{"compound": "InAu2Mg3", "space_group": "No. 164", "method": "r²SCAN", "ΔH_f [eV/atom]": -0.45}
{"compound": "ordered Cs0.5Rb0.5BeAs", "space_group": "No. 8", "method": "r2SCAN+rVV10", "average volume per atom [Å³/atom]": 27.4}
{"compound": "W7V5", "space_group": "No. 12", "method": "r²SCAN", "average Bader volume of V [Å^3]": 10.9, "average Bader volume of W [Å^3]": 17.5}
{"compound": "Ga2La", "space_group": "No. 227", "method": "mBEEF", "ΔH_f [eV/atom]": -0.65, "experimental value": "Ga2La (P6/mmm): formation enthalpy -207.6 kJ/mol (298 K, direct synthesis calorimetry)"}